DFT results

- Y₂PS (space group No. 166): DFT-r2SCAN magnetic moment per atom 0.00 μB per atom
- ZnO (space group No. 216), +2% biaxial strain in the (001) plane: PET-OMAD-S+D3(BJ) (machine-learned potential) strain energy 2.613 meV per atom, average in-plane stress (tensile positive) 1.716 GPa
- Pb₂Hg₂TmNa₃ (space group No. 224): DFT-r2SCAN formation energy -0.35 eV per atom
- AlNaCs₂As₂ (space group No. 72): DFT-r2SCAN optical dielectric constant calculated with r2SCAN 6.10
- Au₃Li₂F₆ (space group No. 12): DFT-PBEsol (remark: doubtful: it relaxed to a cell whose proportions differ from the given one's by over 8%) density of states N(E) averaged over approximately EF ± 0.4 eV 0.403 states/eV per atom
- AgCdN₃O₆ (space group No. 5): at 0 K, r2SCAN largest component of the clamped Pockels tensor 1.10 pm/V, maximum clamped electro-optic figure of merit n³r 5.3 pm/V, clamped n³r/ε in the optimal direction (ε parallel to the applied field) 1.11 pm/V
- MnLiO₂ (space group No. 14), double counting: following, kelvin: 1200: PBEsol+DMFT at 1200 K proportion of states on the magnetic ions at the poorer edge of the DMFT band gap, defined as 0 if the gap is absent or set by a broad band 65 %
- AuCu3-type In₃Sc, on the lattice of YIn3: DFT-PBEsol wavenumber of the lowest-lying optical phonon at the Brillouin zone centre (negative if imaginary) 79.21 cm-1
- ScNi₂YO₆ (space group No. 146): DFT-r2SCAN computed minimum direct band gap 0.70 eV
- FeCoSiO₄ (space group No. 74): r2SCAN+U max. atomic moment 3.50 μ_B, magnetization 1.18 T, energy gain of the FM state over the most stable alternative spin configuration 1 meV per magnetic atom
- SnP₃ (space group No. 166): PBEsol, at 300 K with vibrations V(300 K) from PBEsol including phonons 20.47 Å^3/atom [lab value: volume = 20.65 Å³/atom (diffraction)]
- Pt2ThO6 (space group P21/m): r2SCAN+rVV10 magnetic moment per atom 0.00 μB per atom
- zinc-blende AlAs (space group No. 216), +1% uniaxial strain along [001]: GFN1-xTB (tight binding) strain energy 0.310 meV per atom, longitudinal stress in uniaxial tension (+) or compression (−) 0.486 GPa
- Nb₃ZrC₄ (space group No. 47): PET-MAD-S 1.6 (machine-learned potential) wavenumber of the lowest-lying optical phonon at the Brillouin zone centre (negative if imaginary) 109.6 cm-1
- GaPtLa (space group No. 62), no spin: DFT-r2SCAN ρ 10.35 g cm⁻³, E_coh per atom 5.27 eV per atom, N(EF) 0.50 per eV per atom
- Sn₂Zn₁₇PbS₁₇ (space group No. 156): DFT-r2SCAN ρ 4.55 g cm⁻³, energy above the convex hull of competing phases 32 meV per atom, E_coh per atom 3.16 eV per atom, N(EF) 0.03 per eV per atom